Simulation summary

| Crystal | Symmetry | System | observed | Method | Remark | Result |
|---|---|---|---|---|---|---|
| KBe$_{2}$H$_{5}$ | C2 | - | - | DFT (r2SCAN) | - | quadrupole coupling size (Be) 0.607 MHz; highest NQR line (Be) 0.308 MHz |
| Tl$_{3}$BSe$_{3}$ | P2$_{1}$/m | B-on-Se antisite defect (B$_{Se}$), crystallographic site 4f, (x, y, z) = (0.25, 0.58, 0.17) | - | r²SCAN+rVV10 with HSE06 band edges | From another starting structure this defect rearranged the whole cell, so a lower form exists, its energies are upper limits, and its levels may be wrong | unpaired electrons (charge +1) 0.00; unpaired electrons (charge 0) 1; unpaired electrons (charge -1) 0.00 |
| cubic Ge(100) on a tetragonal BaTiO$_{3}$(100) substrate | - | - | - | r²SCAN+rVV10 | - | work of separation 1.58 J/m²; shortest distance across 1.97 Å; interface dipole 0.29 eV |
| Sr$_{2}$La$_{2}$MgRuO$_{8}$ | P$\bar{1}$ | - | - | DFT (r2SCAN) | - | volume 13.7 Å³/atom |
| Rb$_{4}$Au$_{2}$BiSb | Amm2 | - | - | r²SCAN+rVV10 | - | nearest neighbours (Au–Sb) 2.65 Å; nearest neighbours (Au–Bi) 2.74 Å; nearest neighbours (Rb–Au) 3.57 Å |
| P41212 SiO2(001) on Fd-3m Ge(111), fit 2 | - | - | - | r²SCAN+rVV10 | - | work of separation 1.54 J/m²; shortest distance across 1.77 Å; interface dipole 4.06 eV |
| SrZn$_{3}$Ga$_{2}$ | C2/m | - | - | DFT (r2SCAN) | - | unscreened plasma energy of free electrons 4.46 eV; least unscreened plasma energy over polarisations 3.70 eV; lowest plasmon 12.20 eV; plasmonic quality −ε1/ε2 at 633 nm 0.10; sunlight absorbed by an opaque piece 37 %; daylight through a 10 nm film 18 % |
| PrTmS$_{3}$ | P2$_{1}$/m | - | - | DFT (r2SCAN) | - | elastic constant (C46) -3.1 GPa |
| RbPO$_{3}$ | Pnma | - | - | DFT (r2SCAN) | - | mean Bader charge (Rb) 0.91 e; mean Bader charge (P) 3.85 e; mean Bader charge (O) -1.58 e |
| TaNbNiP | P2$_{1}$/m | - | - | DFT (r2SCAN) | - | states at Fermi level with spin-orbit coupling 0.50 per eV per atom; cohesive energy with spin-orbit coupling 6.22 eV/atom |
| BaMgF$_{6}$ | C2/m | - | - | r²SCAN and HSE06 | - | highest polar longitudinal frequency 590 cm-1 |
| Sm$_{4}$IrGa$_{12}$ | Im$\bar{3}$m | - | - | DFT (r2SCAN) | - | shear modulus 60 GPa; Young's modulus 147 GPa |
| C$_{6}$H$_{4}$Cl$_{2}$N$_{2}$O | C2/c | - | volume 12.30 Å³/atom (298 K, diffraction) | r²SCAN+rVV10 | - | volume 11.4 Å³/atom |
| GaSiF$_{5}$ | Immm | - | - | r²SCAN shifted to the HSE06 gap | - | refractive index at long wavelengths 1.53; electronic permittivity 2.33; refractive index at 589 nm 1.55; birefringence at long wavelengths 0.091; birefringence at 589 nm 0.117; Abbe number 26 |
| BaY$_{2}$O$_{4}$ | Cmcm | - | - | DFT (r2SCAN) | - | distance to the next valence band 0.00 eV |
| 1L-MoSi$_{2}$N$_{4}$ in contact with Pb(100) | - | - | - | r²SCAN+rVV10 with HSE06 band edges | this method failed a lab check: a barrier's change between two contacts, against spectra | electron barrier 0.177 eV; hole barrier 2.20 eV |
| Ba$_{3}$Bi$_{2}$O | Cmcm | - | - | hybrid DFT (HSE06) | - | theoretical band gap 0.00 eV |
| ZrTa2C2 | Immm | - | - | DFT (r2SCAN) | - | density 11.36 g/cm³; energy above competing phases 50 meV/atom; cohesive energy 8.14 eV/atom; states at Fermi level 0.29 per eV per atom |
| O$_{66.67}$Zr$_{33.33}$ glass | - | Al in an interstitial position (Al$_{i}$), avg. over sites | - | hybrid DFT (HSE06) | this method failed its lab check; a learned potential made the glass; the carrier often lies away from the defect | transition level above valence band (+3/+2) 4.32 eV; transition level below conduction band (+3/+2) 0.89 eV |
| BaPdWO$_{6}$ | P312 | evaluated at temperature T = 300 K | - | DFT (r2SCAN) | - | frequency below which heat is carried (50%) 52 cm-1; frequency below which heat is carried (90%) 149 cm-1 |
| C$_{8}$H$_{18}$N$_{2}$O$_{12}$Se$_{2}$V$_{2}$ | P$\bar{1}$ | - | - | r²SCAN+U+rVV10 | - | electron mass within layers 22 m_e; electron density of states mass 18 m_e; effective density of conduction states at 300 K 1.9e+21 per cm³; distance to the next conduction band of its spin 0.02 eV; hole mass 17 m_e; hole mass within layers 11 m_e |
| PdSe2 | P21/c | at 300 K | - | r²SCAN+rVV10 | - | median free path (heat carriers) 56 nm; median speed (heat carriers) 2.3 km/s; median lifetime (heat carriers) 23 ps |
| CuAuNb2S4 | P-3m1, no. 164 | - | - | r²SCAN shifted to the HSE06 gap | - | refractive index at long wavelengths 3.72; electronic permittivity 13.8; refractive index at 589 nm 4.54; birefringence at long wavelengths 0.409; birefringence at 589 nm 0.561; onset of direct absorption at 1 per μm 1.26 eV |
| Cs$_{4}$Mg$_{3}$F$_{10}$ | Cmce | temperature: 300 | - | Boltzmann equation in PET-MAD, on a structure that the potential relaxed and DFT didn't | - | mean lattice thermal conductivity at 300 K by the Boltzmann equation in a learned potential 0.95 W/(m K); lattice thermal conductivity in its best direction at 300 K by the Boltzmann equation in a learned potential 1.21 W/(m K); lattice thermal conductivity in its worst direction at 300 K by the Boltzmann equation in a learned potential 0.63 W/(m K); ratio of the best direction's lattice thermal conductivity to the worst's at 300 K by the Boltzmann equation in a learned potential 1.91; mean lattice thermal conductivity with one isotope of each element at 300 K by the Boltzmann equation in a learned potential 0.95 W/(m K); mean width of the phonons, as a share of their frequency, at 300 K by the Boltzmann equation in a learned potential 4.68 % |